Simulation summary

Zr3Ti5N8 in R-3m, C substituting for N (site 3 of 4), 4.17% C
functional: DFT (PBEsol)
electronic DOS in a window of about ±0.4 eV centered on the Fermi energy: 0.370 states/eV per atom

LiIn3Cl4 in Pmn2_1
functional: r2SCAN+rVV10
theoretical band-gap energy: 1.50 eV

YPt4In2 in I4/mmm
functional: r2SCAN meta-GGA
cell volume per atom: 18.7 Å³/atom

AlB2-type TaB2 in P6/mmm
functional: r2SCAN meta-GGA
mass density: 12.26 g/cm³
average nearest-neighbor distance: 2.002 Å
lattice parameter along the a axis: 3.092 Å
lattice constant c: 3.313 Å
average distance from the Ta site to its 12 nearest neighbors: 2.435 Å
observed: density = 12.54 g/cm³, a = 3.088, c = 3.226 Å (hexagonal)

Ti6FeCo in I4/mmm
functional: r2SCAN meta-GGA
Ti-3d N(EF) per eV per Ti atom: 1.04
Fe-3d N(EF) per eV per Fe atom: 0.37
Co-3d N(EF) per eV per Co atom: 0.30

MgCoTe3 in P4/mmm
functional: r2SCAN+rVV10
largest atom-resolved magnetic moment: 1.47 μB
magnetization: 0.16 T
abs(P(EF)): 3 %
magnetic energy difference ΔE = E_other − EFM (lowest-energy other order): 43 meV per magnetic atom

Ti3MoN2 in Imma
functional: MACE-MPA-0 (machine-learned potential)
lowest Γ-point phonon frequency excluding acoustic modes (imaginary reported as negative): 54.64 cm-1

amorphous Ge24Ga12Se64
functional: r2SCAN+rVV10
remark: a learned potential made the glass
ρ: 4.405 g/cm³
E-modulus: 21.642 GPa
CN_avg: 2.823
average distance between bonded atoms: 2.396 Å
formation energy: -0.310 eV atom⁻¹

Ga3NAs2 in I-4m2, +1.6% biaxial strain in the (001) plane
functional: r2SCAN meta-GGA
cell volume per atom: 18.7 Å³/atom

β-sodium metagallate
functional: r2SCAN meta-GGA
m*h,∥c: 1.8 m0
hole effective mass along b: 5.6 m0
hole mass along the a-axis: 8.0 m0

CaMg15Ge16AsN31 in P1
functional: r2SCAN meta-GGA
formation energy ΔEcp relative to the most competing phases: 65 meV per atom

Li7N2H in R-3m
functional: r2SCAN meta-GGA
average electron effective mass: 0.46 m0

Ag2PdBr8 in C2/m
functional: r2SCAN+rVV10
E_hull: 82 meV per atom
cohesive energy of the solid: 2.28 eV atom⁻¹
mass density: 4.73 g/cm³

Ni2Rh2Zn3 in C2/m
functional: r2SCAN meta-GGA
elastic stiffness C11: 275 GPa
elastic stiffness C12: 160 GPa
elastic stiffness C13: 120 GPa
elastic stiffness C22: 252 GPa
elastic stiffness C23: 148 GPa
elastic stiffness C33: 280 GPa

Ba4Pd4In in P4_2/n
functional: r2SCAN meta-GGA
In 5p electron count per atom (filled states): 2.4
DOS-weighted average of E − EF over occupied In 5p states: -2.15 eV

CdZn3Se4 in P-4m2, +1.5% biaxial strain in the (110) plane
functional: r2SCAN meta-GGA
theoretical minimum vertical band gap: 1.420 eV
observed: CdZn3Se4 (alloy, F-43m): band gap = 2.46 eV (film, 15 K, photoluminescence)

TaB2 contact on 4H-SiC(0001)
functional: r2SCAN with HSE06 band edges
remark: this method failed its lab check
n-type Schottky barrier: 0.03 eV
p-type Schottky barrier: 3.10 eV

Y5MgAl4 in P4/mmm
functional: r2SCAN meta-GGA
L* (CIELAB colour): 82
redness (a*): 0.00
b* coordinate in CIELAB colour space: 1
chroma C*: 2

Co5Pd in C2/m
functional: r2SCAN meta-GGA
ρλ product along the least favorable axis: 9.63 ×10⁻¹⁶ Ω m²
degree of spin polarization of the current: 64 %

Ti4Ni3Pt2 in C2/m
functional: r2SCAN meta-GGA
distance between the nearest titanium and nickel atoms: 2.53 Å
distance between the nearest titanium and platinum atoms: 2.63 Å

NiGa12O19 in C2/m
functional: HSE06 hybrid DFT
theoretical band-gap energy: 3.01 eV

Y2Ir4ZnSn3 in P-4m2
functional: r2SCAN meta-GGA
Y 4d electron count per atom (filled states): 1.9
DOS-weighted average of E − EF over occupied Y 4d states: -2.66 eV
Ir 5d electron count per atom (filled states): 8.3
DOS-weighted average of E − EF over occupied Ir 5d states: -2.60 eV
Zn 3d electron count per atom (filled states): 10
DOS-weighted average of E − EF over occupied Zn 3d states: -7.24 eV

Ti2SiC in P4/mmm, -1% uniaxial strain along [100]
functional: SevenNet-l3i5 (machine-learned potential)
energy relative to the unstrained structure: 0.557 meV per atom
longitudinal stress in uniaxial tension (+) or compression (−): -1.310 GPa

chalcopyrite zinc germanium diphosphide in I-42d, Al_Zn defect
functional: HSE06 hybrid DFT
remark: further charges may be stable
donor level (+1/0) above Ev: 1.85 eV
donor level (+1/0) below Ec: 0.03 eV

ilmenite-type ZnTiO3 in R-3, (10-11) surface, 4.2 Å film
functional: rigid-ion Morse (force field)
remark: doubtful
surface energy per unit area: 0.99 J/m²

PtSc6Se3S2 in C2/m
functional: r2SCAN meta-GGA
distance between the nearest scandium and sulfur atoms: 2.60 Å
distance between the nearest platinum and scandium atoms: 2.62 Å
distance between the nearest scandium and selenium atoms: 2.72 Å

Ru5Ag3 in Amm2
functional: MACE-MPA-0 (machine-learned potential)
ΔHf: 0.55 eV atom⁻¹

MgPdSn2 in Cmcm
functional: r2SCAN meta-GGA
Re εr at 633 nm wavelength: -8.6
imaginary part of the dielectric constant at a wavelength of 633 nm: 24

Ca5Sn2 in Cccm
functional: r2SCAN meta-GGA
ρλ product along the least favorable axis: 366 ×10⁻¹⁶ Ω m²

Np2PuS6 in Immm
functional: HSE06 hybrid DFT
theoretical band-gap energy: 1.10 eV

Hg4NiF10 in C2/m
functional: r2SCAN+U
largest local spin moment inside an integration sphere: 1.75 μB

Li2HfTeO6 in Pnn2
functional: r2SCAN+rVV10
cell volume per atom: 11.1 Å³/atom